The element rhenium has a first electron affinity of 5.8 kJ/mol. The element osmium has a first electron affinity of 104 kJ/mol. The first electron affinity of the iridium atom is 151 kJ/mol. The first electron affinity of the platinum atom is 205 kJ/mol. Tables give the first electron affinity of gold as 223 kJ/mol. Mercury has no positive first electron affinity: its atomic anion is unbound. The first electron affinity of the thallium atom is 31 kJ/mol. The first electron affinity of lead is 34 kJ/mol. Tables give the first electron affinity of bismuth as 91 kJ/mol. The first electron affinity of astatine is 233 kJ/mol.